CuPaPb2S5 [#36] by DFT-r2SCAN => atomic volume 24.1 A^3/atom
BiAlO3(11-20)/AlP(110) junction by r2SCAN+rVV10 with HSE06 band edges => valence band offset of BiAlO3 with respect to AlP -1.78 eV
Ag3Cl7Re [#8] by r2SCAN+rVV10 => E_above_hull 55 meV/atom, E_coh 3.17 eV atom⁻¹, ρ 4.78 g/cc, heat of formation with spin-orbit effects included -0.735 eV atom⁻¹
As2CaRh2 [#129] by DFT-r2SCAN => ħω_p 3.72 eV, √⟨v_F²⟩ 4.16 ×10⁵ m/s, product of resistivity and mean free path 16.1 ×10⁻¹⁶ Ω m², lowest Drude plasma frequency 1.76 eV, largest intraband plasma frequency 4.39 eV, ρλ along the most favorable axis 11.7 ×10⁻¹⁶ Ω m²
B2CPt2Y [#139] by DFT-r2SCAN => single-axis rms displacement u_rms (Y, 298 K) 0.085 Å, single-axis rms displacement u_rms (Pt, 298 K) 0.071 Å, single-axis rms displacement u_rms (B, 298 K) 0.082 Å, single-axis rms displacement u_rms (C, 298 K) 0.085 Å
Br2MoO2 [#9] by r2SCAN+rVV10 => electron effective mass along c 0.46 m_e, effective electron mass in the b direction 1.6 m_e
Cr5Ni5Rh2 [C2/m] by DFT-r2SCAN => total magnetic moment per atom 0.00 μB/atom
BiMgO6Te [#163] by r2SCAN with spin–orbit coupling (remark: The undoped crystal's own electrons and holes change the coefficient by 10 μV/K or more up to 10²¹ per cm³ at 300 K, up to 10²¹ at 600 K and up to 10²¹ at 900 K, and the second set's often at heavier doping and lower temperature too. Those values hang on the overlap, and on giving electrons and holes the same relaxation time. r2SCAN can close a real gap. HSE06 gives these bands no gap) => thermoelectric power of the undoped crystal at 300 K 3 uV/K, thermoelectric power of the undoped crystal at 600 K 6 uV/K, thermoelectric power of the undoped crystal at 900 K 11 uV/K
Mo6S4Se4Sr [#1] by DFT-r2SCAN => ħω_p 0.56 eV, √⟨v_F²⟩ 1.38 ×10⁵ m/s, product of resistivity and mean free path 236 ×10⁻¹⁶ Ω m², lowest Drude plasma frequency 0.43 eV, largest intraband plasma frequency 0.72 eV, ρλ along the most favorable axis 156 ×10⁻¹⁶ Ω m²
AgCaGa2 [#63] by DFT-r2SCAN => volume-normalised absorption cross-section of a small spherical particle in water over 400–700 nm 16 μm²/μm³, volume-normalised absorption cross-section of a small spherical particle in water over 700–1350 nm 4.9 μm²/μm³
Cl2Cu2O6Se2Sr [#4] by r2SCAN shifted to the HSE06 gap => refractive index along c* at a wavelength of 589 nm 1.90, nb(589 nm) 1.91, index of refraction for a-polarized light (589 nm) 1.94
F2Hg [#225] by DFT-PBEsol (remark: doubtful: two programs disagree under PBEsol) => macroscopic Grüneisen parameter at 300 K 2.613
GePdS3 [#12], at 300 K by r2SCAN+rVV10 => phononic part of the thermal conductivity for heat flow along the crystallographic a axis 1.5 W m⁻¹ K⁻¹, κ_lat (b axis) 46 W m⁻¹ K⁻¹, lattice part of the thermal conductivity along c 1.9 W m⁻¹ K⁻¹
Pr2MgIrO6 [P21/c] by DFT-r2SCAN => bulk modulus B0 168 GPa
BaCoO5Ta [#15] by HSE03 => total magnetic moment per atom 0.50 μB/atom
Al5Ba5Si(10-11) [#187], terminated by Ba (out of BaAl), with half a plane of Ba and Al3Si beneath by DFT-r2SCAN => E_vac − EF 2.05 eV
Dy6Ni2Sn [#71] by DFT-r2SCAN (remark: metallic, and in good metals electrons carry most of the heat) => bulk modulus divided by modulus of rigidity 2.43, P-wave velocity VP 3.25 km s⁻¹, vt 1.67 km s⁻¹, Debye-averaged speed of sound 1.87 km s⁻¹, Debye temp. 190 K, κ_min 0.43 W m⁻¹ K⁻¹
LiSrRhF6 [P312] by DFT-r2SCAN => elastic shear modulus 23.6 GPa, Young's modulus 62.8 GPa, Poisson's ratio σ 0.33, ρ 4.16 g/cc, inverse volume compressibility 62.3 GPa, universal anisotropy index A^U 1.7
ordered MgSe0.8S0.2 [#71] by r2SCAN+rVV10 => ρ 3.95 g/cc, decomposition energy ΔEd (compound minus competing phases) 8 meV/atom, E_coh 3.81 eV atom⁻¹
Ag2SiTe3 [#9] by r2SCAN+rVV10 => Bader volume averaged over Ag sites 24.7 Å^3, Bader volume averaged over Si sites 17.2 Å^3, Bader volume averaged over Te sites 37.2 Å^3
hexagonal BN(0001) on a Mg3Sb2(01-11) substrate, coincidence cell 3 by r2SCAN+rVV10 => W_sep 0.176 J/m², minimum distance across the interface d_min 3.53 Å, interface dipole -0.140 eV
Cl2SeSn2 [#166] by r2SCAN+rVV10 => m* of holes parallel to the (001) plane 0.61 m_e, hole effective mass along c 0.85 m_e
AgLiSb2Se4 [#11] by DFT-HSE06 => theoretical lowest direct bandgap 1.70 eV
junction between CdS0.5625Se0.4375 and Hg0.6875Mg0.3125S0.6875Se0.3125 grown on InP(001) by HSE06 with spin–orbit coupling => conduction band offset of Hg0.6875Mg0.3125S0.6875Se0.3125 with respect to CdS0.5625Se0.4375 -0.463 eV, valence band offset of CdS0.5625Se0.4375 with respect to Hg0.6875Mg0.3125S0.6875Se0.3125 -0.131 eV, theoretical energy gap of CdS0.5625Se0.4375 1.697 eV, theoretical energy gap of Hg0.6875Mg0.3125S0.6875Se0.3125 1.102 eV
Ge2MnNiY [#119] by DFT-r2SCAN => μ_Y 0.04 Bohr magnetons, μ_Mn 3.53 Bohr magnetons, μ_Ni 0.40 Bohr magnetons, μ_Ge -0.04 Bohr magnetons
Sr3Ag3Zn2 [Cmcm] by DFT-r2SCAN => visible light transmittance of a 10 nm film 36 %, hyperbolic spectral bandwidth Δ(ħω) 0.00 eV, interband ε2 averaged over 800–2500 nm 40
BiI6LiNa2 [#146] by r2SCAN+rVV10 => Bader volume averaged over Na sites 9.8 Å^3, Bader volume averaged over Li sites 4.4 Å^3, Bader volume averaged over Bi sites 24.3 Å^3, Bader volume averaged over I sites 52.8 Å^3
BiCoMn2O6 [#26] by r2SCAN+U+rVV10 (remark: the magnetic order is undecided) => maximum on-site magnetic moment 3.30 Bohr magnetons, saturation magnetization 0.00 T, absolute value of the spin polarization at EF 0.00 %, FM stabilisation energy against the most favourable competing order -16 meV per magnetic atom
NiPdTe3 [Cmc21] by DFT-r2SCAN => avg. Bader charge (Ni) 0.12 e, avg. Bader charge (Pd) -0.15 e, avg. Bader charge (Te) 0.01 e
In2Li2S6Si [#9] by DD-r2SCANH with spin-orbit coupling => theoretical bandgap energy 3.94 eV [observed: band gap 3.61 eV (powder)]
F-43m InP(110) on P-4m2 AlInP2(100) [zincblende (110)] by r2SCAN+rVV10 with HSE06 band edges => valence band offset of InP with respect to AlInP2 0.265 eV, conduction band offset of InP with respect to AlInP2 -0.540 eV
Al3Nb2Rh(10-10) [#194], Nb2Al-terminated, with 2 Al beneath by DFT-r2SCAN => E_vac − EF 3.93 eV